According to r²SCAN+rVV10, tetragonal RuO$_2$ (100) deposited on tetragonal In (001) has a work of separation of 1.74 J/m², a shortest distance across of 2.06 Å and a contact potential of 1.65 eV.
At the optB86b-vdW level, monoclinic TaMg$_2$N$_3$ [C2/c] shows a mean electron effective mass of 0.60 electron masses.
According to r²SCAN+rVV10, ZnSnGe2Cl8 [P-1] has a calculated least direct gap with spin-orbit coupling of 3.35 eV.
According to r²SCAN+rVV10, orthorhombic TlAsO$_2$ [Pca2$_1$] has a calculated band gap of 2.52 eV.
According to GGA-PBEsol, wurtzite indium monophosphide ((11$\bar{2}$0)-plane biaxial strain: -2.4%, cell clamped out of plane) has a calculated band gap of 0.87 eV. When InP (P63mc) is measured, the band gap is 1.42 eV (nanostructure, 300 K, photoluminescence).
According to r²SCAN+rVV10, amorphous Al90Mg10 oxynitride with 50% N (remark: a learned potential made the glass) has a Cahill-Pohl minimum thermal conductivity at 300 K of 1.5 W/(m K), a Cahill-Pohl minimum thermal conductivity at high temperature of 2.1 W/(m K), a longitudinal speed of sound of 8.84 km/s and a transverse speed of sound of 4.94 km/s.
According to r²SCAN+rVV10, monoclinic RhAgTe$_4$ [P2/m] has a bulk modulus of 43 GPa.
According to r²SCAN, rhombohedral CrW$_4$ [R$\bar{3}$m] has a density of states within about 0.4 eV of the Fermi level of 0.522 states/eV per atom.
According to r²SCAN+rVV10, monoclinic Bi$_5$Pt$_2$Ba$_{12}$ [C2/m] has a magnetisation of 0.012 T and a spin polarisation at Fermi level of -18 %.
According to r²SCAN, tetragonal Cu$_2$MnSrBaAs$_2$O$_2$ [I4mm] has a log moment slope with log volume of 0.45 and a hydrostatic bulk modulus of 78.9 GPa.
At the r²SCAN level, orthorhombic SnPbY [Cmcm] shows an absorption of a small sphere in water (400 to 700 nm) of 17 μm²/μm³ and an absorption of a small sphere in water (700 to 1350 nm) of 4.7 μm²/μm³.
According to r²SCAN, rhombohedral AgPt$_8$La$_3$ [R3m] has a unscreened plasma energy of free electrons of 3.45 eV, a least unscreened plasma energy over polarisations of 3.38 eV, a sunlight absorbed by an opaque piece of 43 %, a daylight through a 10 nm film of 22 %, a width of hyperbolic range of 0.00 eV and a mean interband ε2 from 800 to 2500 nm of 37.
According to r²SCAN+rVV10, monoclinic CdCsAsS$_3$ [P2$_1$/c] has a bulk over shear modulus of 1.84, a longitudinal sound speed of 2.85 km/s, a transverse sound speed of 1.60 km/s, a mean sound speed of 1.78 km/s, a Debye temperature of 172 K and a minimum lattice thermal conductivity of 0.35 W/(m K).
According to r²SCAN, a BeNb gate on HfO$_2$ (remark: a learned potential made the glass) has a work function of the parted electrode of 3.905 eV and a unrelaxed work of separation of 3.162 J/m².
According to r²SCAN+rVV10, monoclinic PuLiCs$_2$I$_6$ [C2/m] has a highest phonon frequency of 284 cm-1, a highest longitudinal phonon frequency at gamma of 284 cm-1, a mean phonon frequency of 75 cm-1, a Debye temperature of the mean phonon frequency of 144 K, a widest phonon gap of 58 cm-1 and a zero point energy of 14.0 meV/atom.
According to r²SCAN, rhombohedral TaNb$_2$VC$_4$ [R$\bar{3}$m] has a density of states within about 0.4 eV of the Fermi level of 0.404 states/eV per atom.
At the r²SCAN level, orthorhombic HfY$_2$O$_5$ [Pnma] shows a density of 7.75 g/cm³, an energy above competing phases of 31 meV/atom and a cohesive energy of 7.44 eV/atom.
According to r²SCAN, monoclinic Y$_5$O$_{10}$Te$_2$Br$_3$ [C2/m] has an electrons per atom (filled shells, Y 4d) of 1.2, a band centre from the valence band top (filled shells, Y 4d) of -2.35 eV, an electrons per atom (filled shells, Te 5s) of 1.3, a band centre from the valence band top (filled shells, Te 5s) of -8.19 eV, an electrons per atom (filled shells, Te 5p) of 1.9 and a band centre from the valence band top (filled shells, Te 5p) of -4.30 eV.
At the r²SCAN shifted to the HSE06 gap level, orthorhombic OsPuMg$_2$O$_8$ [Cmmm] shows a calculated onset above band gap of 0.34 eV, an onset of direct absorption at 10 per μm of 2.09 eV, a direct absorption at 589 nm of 11 per μm and an efficiency of an ideal solar cell 0.5 μm thick by direct absorption of 23.2 %.
At the r²SCAN+U level, Fr4Mn3F10 [I4/mmm] shows an electron density of states mass of 0.39 m_e, an effective density of conduction states at 300 K of 6.1e+18 per cm³, a distance to the next conduction band of its spin of 0.66 eV, a hole mass of 30 m_e, a hole density of states mass of 14 m_e and an effective density of valence states at 300 K of 1.3e+21 per cm³.
At the r²SCAN+SOC level, tetragonal AlCu$_8$ [I4/mmm] shows a volume of 11.7 Å³ per atom.
At the r²SCAN+rVV10 level, rhombohedral Sc$_2$CF$_2$ [R$\bar{3}$m] (600 K) shows a lattice thermal conductivity within one 100 nm grain (a) of 11 W/(m K), a lattice thermal conductivity within one 100 nm grain (b) of 11 W/(m K) and a lattice thermal conductivity within one 100 nm grain (c) of 1.4 W/(m K).
At the DFT-LDA level, trigonal Al$_4$Ti$_8$CN$_3$ [P$\bar{3}$m1] (-1% axial strain in the [1$\bar{1}$00] direction) shows a density of states within about 0.4 eV of the Fermi level of 0.438 states/eV per atom.
According to r²SCAN+U, LiCoF4 [P21/c] (remark: without LO-TO splitting) has a highest zone-center phonon frequency of 596 cm⁻¹.